Computed values

Calculations on O2SSrZr [#99] with r2SCAN with spin–orbit coupling yield a spin splitting of the valence band of 0.00 meV and a conduction-band spin splitting of 63 meV.

With r2SCAN, we obtain for BiMgO5Ti [#14] a density of states at the Fermi level with spin-orbit coupling of 0.17 per eV per atom.

Calculations on a complex of a vacancy on the oxygen sublattice and a vacancy on the oxygen sublattice (VO–VO) in rock-salt MgO with HSE06 yield a pair binding energy for Fermi energy at the valence band edge (positive = bound) of -1.42 eV, a pair binding energy for Fermi energy at mid-gap (positive = bound) of -0.14 eV, a pair binding energy for Fermi energy at the conduction band edge (positive = bound) of 0.11 eV and a pair binding energy for neutral pair from neutral constituents (positive = bound) of 0.11 eV.

Calculations on Ni2Rh2Zn [#12] with r2SCAN (remark: metallic, and in good metals electrons carry most of the heat) yield a Pugh's ratio B/G of 2.48, a longitudinal wave speed c_L of 5.54 km s⁻¹, a shear wave velocity of 2.83 km s⁻¹, a mean sound speed of 3.18 km s⁻¹, a T_D of 408 K and a minimum lattice thermal conductivity κ_min of 1.2 W m⁻¹ K⁻¹.

With r2SCAN with HSE06 band edges, we obtain for titanium replacing tantalum (TiTa) in Bi3O7Ta [#2] (1a position (0, 0, 0), optimal growth conditions for forming this defect) a formation energy E_f of the defect with charge -1 for a Fermi level at the top of the valence band of 1.80 eV and a formation energy E_f of the defect with charge -2 for a Fermi level at the top of the valence band of 5.05 eV.

With r2SCAN, we obtain for Fe2NbTi3 [#123] a spontaneous magnetization of 0.049 T and a spin polarisation P(E_F) of 31 %.

Calculations on Cu3Hf2Li3 [#123] with r2SCAN yield a calculated density of 7.06 g cm⁻³, an E_hull (compound itself excluded from the hull) of 98 meV atom⁻¹, a cohesive energy of the solid of 3.66 eV per atom and a total DOS at the Fermi energy of 0.58 per eV per atom.

Calculations on TaNbO5 [Cc] with r2SCAN yield a largest component of the Pockels tensor of 18.2 pm/V, a largest product of the cubed refractive index and the Pockels coefficient of 216 pm/V and a maximum electro-optic figure of merit n³r/ε (ε along the field) of 6.79 pm/V.

Calculations on Al2GaN4Sc [#65] with PBEsol (remark: without LO-TO splitting) yield an ω_max(Γ) of 734 cm^-1.

Calculations on Cs3CuSiTe4 [#14] with r2SCAN yield a bulk modulus of 11 GPa.

With LDA, we obtain for CaGa2Mg(110) surface [#225] (7.3 Å thick film) (remark: doubtful: it includes the strain energy of another functional's geometry) an E_surf of 0.96 J/m2.

With r2SCAN, we obtain for Ga4Sc3Zn4 [#71] an average net Bader charge per Sc atom of 1.46 e, an average net Bader charge per Zn atom of -0.35 e and an average net Bader charge per Ga atom of -0.75 e.

Calculations on Ba4KOSb3 [#140] with r2SCAN+rVV10 yield a specific heat at constant volume at 298 K of 0.224 kJ/(kg K).

Calculations on PSeU [#129] (under uniaxial strain of +2.4% in the [001] direction) with r2SCAN yield a net magnetization of 0.84 μ_B/atom. Experiment gives unstrained PSeU (I4/mmm) a saturation moment per atom of 0.3433 μB (5 K, spontaneous moment from easy-axis magnetisation).

With HSE06, we obtain for Zn vacancy in Zn2SeS [P-4m2] (remark: further charges may be stable) a (2+/0) level relative to the valence band maximum of 0.27 eV, a (2+/0) level's depth below the conduction band minimum of 2.49 eV, a (0/−) level relative to the valence band maximum of 0.87 eV, a (0/−) level's depth below the conduction band minimum of 1.88 eV, a (−/2−) level relative to the valence band maximum of 1.05 eV and a (−/2−) level's depth below the conduction band minimum of 1.71 eV.

Calculations on F8Hg2Na [#12] with r2SCAN+rVV10 yield a net magnetization of 0.00 μ_B/atom.

With r2SCAN, we obtain for AlGe4La2Pt3 [#115] an imaginary part of the interband dielectric function at 3 eV of 15 and an imaginary part of the interband dielectric function at 5 eV of 8.3.

Calculations on AsAuTe [#29] with r2SCAN+rVV10 and r2SCAN yield a largest thickness-shear coupling k² of 0.5 %, a maximum e_31,f of a clamped film of 0.14 C/m2 and a (e_31,f²/ε)_max of 0.1 GPa.

With r2SCAN+rVV10 with HSE06 band edges, we obtain for a HoHg (111)/BeO (10-10) Schottky contact (remark: this method failed a lab check: a barrier's change between two metals on one substrate; 4f levels left out) an n-type Schottky barrier height of 4.18 eV and a p-type Schottky barrier height of 5.41 eV.

With r2SCAN, we obtain for BHO2 [#19] a calculated density of 2.64 g cm⁻³, an E_hull (compound itself excluded from the hull) of 41 meV atom⁻¹ and a cohesive energy of the solid of 5.52 eV per atom. As measured, BHO2 (I, cubic, P-43n) has a density of 2.486 g/cm³.

Calculations on Li4S4Zr [#121] with PBEsol yield a C13 of 18.32 GPa, a C33 of 29.40 GPa, a C44 of 10.49 GPa, a Poisson's ratio from the Hill-averaged bulk and shear moduli of 0.288, a speed of sound (longitudinal, polycrystalline) of 4.550 km s⁻¹ and a speed of sound (shear waves, polycrystal) of 2.483 km s⁻¹.

With r2SCAN, we obtain for Mg9Al2P8 [Cc] an E_f of -0.72 eV per atom.

Calculations on CsO3 [P21/c] with r2SCAN yield a dE_g/dP of 0.0 meV/GPa, a calculated volume deformation potential of the band gap a_V of 0.00 eV, a calculated direct band gap deformation potential ∂E_g,dir/∂ln V of -0.08 eV, a d(log moment)/d(log volume) of 0.07 and a B of 15.2 GPa.

With rVV10, we obtain for Br3H2IIn2 [#156] an electronic DOS in a window of about ±0.2 eV centered on the Fermi energy of 0.337 states/eV per atom.